Calculated properties

With PBEsol, we obtain for Y3CoTe (110) (P21/m, #11) (slab thickness = 13.8 Å) a N(E) within ~0.2 eV of EF of 0.972 states/eV per atom.
With optB86b-vdW, we obtain for NbW3 (Immm) a N(E) within ~0.2 eV of EF of 0.397 states/eV per atom and a mean carrier speed at the Fermi energy of 7.764 10⁵ m/s.
Calculations on Fe (Fm-3m) (at 2.5 GPa) with PBEsol (remark: doubtful) yield a N(E) within ~0.2 eV of EF of 1.582 states/eV per atom, a mean carrier speed at the Fermi energy of 3.811 10⁵ m/s, a G_VRH of 200.3 GPa, a modulus of elasticity (Hill average) of 500.4 GPa, an elastic tensor component C11 of 490.4 GPa and an elastic tensor component C12 of 252.8 GPa. In the lab, Fe (bcc, Im-3m) at ambient pressure shows a shear modulus of 81.6 GPa and a Young's modulus of 211.4 GPa.
Calculations on Fe2CoPt (100) (I-4m2, #119) (slab thickness = 5.4 Å) with HSE06 (remark: doubtful: the cells may be in different spin or electronic states, so their differences needn't come from the stated change) yield a N(E) within ~0.2 eV of EF of 0.308 states/eV per atom, a spin polarization near EF of -19.61 % and a highest spin moment of any atom of 3.384 Bohr magnetons.
With HSE06, we obtain for ScNiCuAl (P-3m1, #164) a N(E) within ~0.2 eV of EF of 0.458 states/eV per atom.
Calculations on UPdIn (P-62m, #189) with PBEsol yield a N(E) within ~0.2 eV of EF of 2.319 states/eV per atom, a spin polarization near EF of 77.00 % and a highest spin moment of any atom of 2.028 Bohr magnetons. Measurements on it find an ordered moment of 1.5 μB (for U, at a low temperature).
With LDA, we obtain for Nb2CSe2 (P-3m1, #164) a N(E) within ~0.2 eV of EF of 0.216 states/eV per atom.
With v2-sregTM, we obtain for CoPd4Zn (P4/mmm, #123) (P = 6 GPa) a N(E) within ~0.2 eV of EF of 0.653 states/eV per atom, a spin polarization near EF of -46.69 % and a highest spin moment of any atom of 2.052 Bohr magnetons.
With MS0, we obtain for β-W-type Nb3In a N(E) within ~0.2 eV of EF of 1.441 states/eV per atom.
Calculations on MgRuPdIn (F-43m, #216) with PBEsol yield a N(E) within ~0.2 eV of EF of 0.424 states/eV per atom and a mean carrier speed at the Fermi energy of 5.491 10⁵ m/s.
With r2SCAN, we obtain for Hf3TiPd2 (P4mm, #99) a N(E) within ~0.2 eV of EF of 0.604 states/eV per atom.
With HSE06, we obtain for BaCdZn2 (R3m, #160) a N(E) within ~0.2 eV of EF of 0.587 states/eV per atom and a mean carrier speed at the Fermi energy of 4.963 10⁵ m/s.
With LDA, we obtain for Cu2SiSe3 (Imm2, #44) a N(E) within ~0.2 eV of EF of 0.098 states/eV per atom.
With PBEsol+SOC, we obtain for Sr2IrCoSi2 (P-4m2, #115) a N(E) within ~0.2 eV of EF of 0.553 states/eV per atom.
Calculations on Pt2Ni2CuRu3 (Fmmm, #69) (+1% biaxial strain parallel to (001)) with LDA yield a N(E) within ~0.2 eV of EF of 1.571 states/eV per atom.
With r2SCAN, we obtain for MgLaPd (P-62m, #189) a N(E) within ~0.2 eV of EF of 0.703 states/eV per atom.
Calculations on OsPt6Ni (P4/mmm, #123) with PBEsol yield a N(E) within ~0.2 eV of EF of 1.315 states/eV per atom, a spin polarization near EF of -10.67 %, a highest spin moment of any atom of 0.402 Bohr magnetons, a magnetocrystalline anisotropy energy (positive for an easy axis) of 0.028 meV/atom, a magnetocrystalline anisotropy energy per unit volume (positive values favor an easy axis) of 0.311 MJ/m³ and an orbital magnetic moment of the most magnetic element of 0.013 Bohr magnetons.
With PBEsol, we obtain for the (010) surface of SrAu2Sn2 (P21/m) (4.6 Å film) a N(E) within ~0.2 eV of EF of 0.494 states/eV per atom.
Calculations on NiGa2 (P4/mmm, #123) with SCAN yield a N(E) within ~0.2 eV of EF of 0.465 states/eV per atom and a mean carrier speed at the Fermi energy of 6.836 10⁵ m/s.
Calculations on WPtCu (P-6m2, #187) with PBEsol yield a N(E) within ~0.2 eV of EF of 0.399 states/eV per atom, a mean carrier speed at the Fermi energy of 5.734 10⁵ m/s, a G_VRH of 119.9 GPa, a modulus of elasticity (Hill average) of 314.9 GPa, an elastic tensor component C11 of 477.8 GPa and an elastic tensor component C12 of 226.2 GPa.
Calculations on Co5AlCu (I4mm, #107) (lattice fixed to that of Co5NiCu) with PBEsol yield a N(E) within ~0.2 eV of EF of 1.072 states/eV per atom, a spin polarization near EF of -56.68 % and a highest spin moment of any atom of 1.607 Bohr magnetons.
Calculations on a sheet of NbSeTe (two layers, turned 180°, Se over a hollow) with rev-vdW-DF2 yield a N(E) within ~0.2 eV of EF of 1.009 states/eV per atom.
With PBEsol+SOC, we obtain for TaPt (Pm-3m, #221) (lattice fixed to that of TaCo) a N(E) within ~0.2 eV of EF of 1.177 states/eV per atom.
With PBEsol, we obtain for Cu2ZnSnSe2Te2 (C2, #5) (under uniaxial strain of +2.25% in the [001] direction, other dimensions fixed) a N(E) within ~0.2 eV of EF of 0.092 states/eV per atom, a ΔE vs. the undeformed cell of 2.900 meV/atom and a longitudinal stress in uniaxial tension (+) or compression (−) of 1.695 GPa.